formula	symmetry	theory	mean linear thermal expansion coefficient at 300 K [10⁻⁶/K]	mean Grüneisen parameter at 300 K	heat capacity at constant pressure at 300 K [J/(mol K)]	entropy at 298.15 K [J/(mol K)]	lab value
rock-salt NaF	-	PBEsol	31.84	1.571	47.20	51.32	linear thermal expansion coefficient 32.2 10⁻⁶/K (powder, 303 K, X-ray diffraction), Grüneisen parameter 1.51 (NaCl structure, from thermal data), heat capacity 46.9 J/(mol K) (300 K), standard entropy 51.5 J/(mol K) (villiaumite, 298 K)
ZnMg3O4	Pm-3m	PET-OMAD-S (machine-learned potential)	12.10	1.805	158.72	129.92	-
sphalerite ZnTe	-	LDA	7.687	0.870	48.22	80.06	linear thermal expansion coefficient 8 10⁻⁶/K (zincblende), Grüneisen parameter 0.07 (zincblende, low-temperature limit, from thermal expansion), heat capacity 51 J/(mol K) (cubic, 300 K), standard entropy 78.2 J/(mol K) (298 K)
OsHf	Pm-3m	PET-OMAD-S (machine-learned potential)	6.385	1.752	48.46	72.32	-
cubic ScN	-	PBEsol	7.634	1.754	38.04	29.68	linear thermal expansion coefficient 8.4 10⁻⁶/K (face-centred cubic, 293 to 1343 K), heat capacity 37.1 J/(mol K) (298.15 K), standard entropy 29.7 J/(mol K) (298.15 K)
Hf4SiGe3S4	I-42m	PBEsol	8.652	1.615	276.2	340.6	-
Ti2ZrB6	R-3m	PET-OMAD-S (machine-learned potential)	3.990	0.954	139.32	95.85	-
HgCdS2	P-4m2	PET-OMAD-S (machine-learned potential)	3.420	0.393	93.48	161.16	-